{"formula": "wurtzite CoO", "experimental value": "CoO (Fm-3m): volume 9.65 Å³/atom (diffraction)", "xc": "r2SCAN+U", "volume [Å³ per atom]": 11.9}
{"formula": "Nb3VS6", "sg": "P6322", "case": "(10-11) surface, ending in S over S, Nb, S and V and, on the other side, ending in Nb over S, S, Nb, S, S, Nb, S, S, Nb, S and V", "xc": "r²SCAN", "averaged surface energy E_surf [J m-2]": 1.57, "mean tensile surface stress τ (in-plane average) [N/m]": 0.5}
{"formula": "XeF2(101) [I4/mmm] grown on TiPtGe(110) [F-43m]", "xc": "r2SCAN+rVV10", "W_sep [J m-2]": 3.81, "shortest interfacial contact distance [Å]": 1.80, "interface dipole barrier [eV]": 3.15}
{"formula": "hexagonal BN", "sg": "P-6m2, hexagonal", "case": "at 600 K", "xc": "r2SCAN+rVV10", "κL along a in a single 100 nm grain [W/(m K)]": 130, "b-axis κph within one 100 nm crystallite [W/(m K)]": 130, "intragranular κ_lat along the c axis (grain size 100 nm) [W/(m K)]": 2.7}
{"formula": "HfZn2In", "sg": "P4/mmm", "xc": "G0W0 from r2SCAN", "G0W0 electron lifetime at 2 eV [fs]": 10.3, "electron inelastic mean free path λ at 2 eV in the G0W0 approximation [nm]": 6.2, "electron inelastic mean free path λ at 5 eV in the G0W0 approximation [nm]": 1.4, "τh at 2 eV (G₀W₀) [fs]": 5.6, "hot-hole inelastic mean free path λh at 2 eV from one-shot GW [nm]": 4.8}
{"formula": "orthorhombic Zr4NiPd", "sg": "Cmmm, orthorhombic", "xc": "r²SCAN", "ωp [eV]": 4.35, "square root of the mean-square Fermi velocity [×10⁵ m/s]": 4.53, "product of resistivity and mean free path [×10⁻¹⁶ Ω m²]": 12.7, "minimum plasma frequency [eV]": 4.24, "maximum plasma energy ħω_p [eV]": 4.49, "ρλ along the most favorable axis [×10⁻¹⁶ Ω m²]": 12.0}
{"formula": "tetragonal Sr2Zn4SnGe3", "sg": "P-4m2, tetragonal", "xc": "r²SCAN", "CIELAB lightness L*": 76, "a*": -1, "CIELAB yellow-blue coordinate b*": -5, "colour coordinate C* (CIELAB)": 5}
{"formula": "SrAgTeF", "sg": "P4/nmm", "case": "(100) surface, ending in SrAgTeF over SrAgTeF", "xc": "r²SCAN", "surface energy [J m-2]": 0.58}
{"formula": "monoclinic Cs2OsO2Br4", "sg": "C2/m, monoclinic", "xc": "PBEsol", "remark": "doubtful: two programs disagree under PBEsol", "CBM effective mass [m_e]": 1.40}
{"formula": "Sr2RhRuO6", "sg": "R-3", "xc": "HSE06", "ion-clamped dielectric constant": 8.37, "RI": 2.89, "birefringence": 0.044, "normal-incidence reflectivity from ε∞": 0.237, "clamped-ion polarisability [Å³ per formula unit]": 20.6}
{"formula": "hexagonal Cs2AgAuTe2", "sg": "P-6m2, hexagonal", "case": "-1% uniaxial strain along [0001]", "xc": "HSE06", "volume [Å³ per atom]": 37.1}
{"formula": "Y23Fe8SbO48", "sg": "P1", "case": "(010) surface, slab: large", "xc": "the study of adsorption in HSE06+D4 (starting from r2SCAN's structures)", "remark": "on one of two sides that nearly tie", "H adsorption energy (HSE06+D4) [eV]": -0.33}
{"formula": "monoclinic Mg2CdSc6In3", "sg": "C2/m, monoclinic", "xc": "r²SCAN", "volume [Å³ per atom]": 22.3}
{"formula": "orthorhombic Nb11W", "sg": "Immm, orthorhombic", "case": "+1.5% uniaxial strain along [010]", "xc": "r²SCAN", "longest W–neighbour distance in the first coordination sphere [Å]": 2.830, "mean transverse strain ε_trans [%]": -0.669}
{"formula": "6H-perovskite Ba3LaRu2O9", "xc": "HSE06", "calculated direct band gap [eV]": 1.66}
{"formula": "triclinic C8H14O4", "sg": "P1, triclinic", "xc": "r2SCAN + spin-orbit coupling", "SOC-corrected r2SCAN band gap [eV]": 5.62}
{"formula": "trigonal Ca2VO3", "sg": "P-3m1, trigonal", "xc": "r2SCAN+U", "bulk elastic modulus [GPa]": 137}
{"formula": "A15 Nb3In", "case": "+1% biaxial strain in the (001) plane", "experimental value": "unstrained Nb3In (Pm-3n): volume 18.64 Å³/atom (diffraction)", "xc": "MS0", "volume [Å³ per atom]": 18.7}
{"formula": "trigonal Ni2Zn2Ge", "sg": "P-3m1, trigonal", "xc": "PBEsol", "calculated density [g cm⁻³]": 8.00, "energy relative to competing phases [meV/atom]": 29, "DOS at the Fermi level [per eV per atom]": 0.43}
{"formula": "rhombohedral Mg5TeSe3S", "sg": "R-3m, rhombohedral", "xc": "r²SCAN", "formation energy [eV/atom]": -1.38}
{"formula": "tetragonal CuAlGeSe4", "sg": "I-4, tetragonal", "xc": "r²SCAN", "Raman shift of the strongest line [cm-1]": 182, "% of total integrated Raman intensity in the dominant peak": 44, "Raman scattering efficiency S of the strongest mode [×10⁻⁹ per cm per sr]": 16000, "Raman scattering efficiency integrated over the whole spectrum [×10⁻⁹ per cm per sr]": 37000, "directionally averaged high-frequency permittivity": 8.27}
{"formula": "cubic WMn2Ga", "sg": "Fm-3m, cubic", "case": "(110) surface, 6.2 Å film", "xc": "r²SCAN", "remark": "doubtful", "surface energy [J m-2]": 1.89}
{"formula": "Sr2NF", "sg": "I41/amd", "xc": "r²SCAN", "CBM effective mass [m_e]": 0.34}
{"formula": "trigonal CoNi3Cu2", "sg": "P3m1, trigonal", "xc": "HSE06", "remark": "doubtful: the cells may be in different spin or electronic states, so their differences needn't come from the stated change", "largest local magnetic moment (spin contribution) [μB]": 2.074}
{"formula": "orthorhombic Na3N", "sg": "Pnma, orthorhombic", "xc": "r²SCAN", "Vzz(N) [×10²¹ V/m²]": -2.16, "electric field gradient asymmetry η at the nitrogen nucleus": 0.37, "N quadrupolar coupling constant CQ (absolute value) [MHz]": 1.07, "maximum nitrogen nuclear quadrupole resonance (NQR) frequency [MHz]": 0.898}
{"formula": "Sn4PbHgSe6", "sg": "C2/m", "xc": "MACE-MPA-0 (machine-learned potential)", "formation energy [eV/atom]": -0.40}
{"formula": "tetragonal Ca2Pt4SnSi3", "sg": "P-4m2, tetragonal", "case": "119Sn Mössbauer spectrum", "xc": "r²SCAN", "isomeric shift of Sn referred to CaSnO3 or SnO2 [mm/s]": 1.51, "ΔEQ(Sn) [mm/s]": 1.13, "Vzz(Sn) [×10²¹ V/m²]": -13.7, "electric field gradient asymmetry η at the tin nucleus": 0.00}
{"formula": "tetragonal TlMnBr2F", "sg": "P4/mmm, tetragonal", "xc": "HSE06", "size of the largest magnetic moment inside any manganese atomic sphere [μB]": 4.08}
{"formula": "triclinic C12H12Br2CdN2O2", "sg": "P-1, triclinic", "case": "H monovacancy, site 2i at 0.39 0.61 0.15", "xc": "HSE06", "remark": "further charges may be stable", "(+/0) charge transition level above the VBM [eV]": 1.55, "(+/0) charge transition level below the CBM [eV]": 1.93}
{"formula": "SrTiRhP2", "sg": "I-4m2", "xc": "r²SCAN", "σ_abs/V for a small spherical nanoparticle in water at λ = 400–700 nm [μm²/μm³]": 15, "σ_abs/V for a small spherical nanoparticle in water at λ = 700–1350 nm [μm²/μm³]": 7.8}
{"formula": "NbMoC2", "sg": "P-6m2", "xc": "LDA", "DOS near EF (about ±0.2 eV) [states/eV per atom]": 0.515, "mean Fermi speed [10⁵ m/s]": 3.592}
{"formula": "monoclinic W2SeS3", "sg": "Pm, monoclinic", "xc": "r2SCAN+rVV10 and r2SCAN", "highest longitudinal piezoelectric constant e [C/m2]": 0.35, "effective d33 along the optimum direction [pC/N]": 2.1, "maximum shear piezoelectric charge constant [pC/N]": 4.0, "abs(dh) [pC/N]": 1.2, "maximum longitudinal g coefficient [mV m/N]": 22.5, "maximum k_t² [%]": 0.4}